Computed values

DFT-r2SCAN predicts that UMnSbN (P4/nmm) has a volume of 20 Å³ per atom.
When HgCsBr3 (Pm-3m) is measured, the volume is 38.42 Å³/atom (diffraction). PW91 gives HgCsBr$_3$ (Pm-3m) a volume of 37 Å³ per atom.
DFT-r2SCAN predicts that ZrLi$_2$S$_3$ (P-1) has a volume of 18 Å³ per atom.
DFT-PBEsol gives Nb4Ru2CN (P-3m1) a volume of 13 Å³ per atom.
Experiment gives PbSe (Fm-3m) at ambient pressure a volume of 28.71 Å³/atom (diffraction). GFN1-xTB (tight binding) predicts that rock-salt PbSe (Fm-3m) (at 6 GPa) has a volume of 25 Å³ per atom.
r2SCAN+rVV10 predicts that TaMoTe4 (Pmn21) has a volume of 26 Å³ per atom.
DFT-r2SCAN predicts that Ir$_5$TaP (P4/mmm) has a volume of 15 Å³ per atom.
PET-OMat-S (machine-learned potential) gives Al$_2$GaP$_3$ (I-4m2) (+1.6% uniaxial strain along [001]) a volume of 21 Å³ per atom.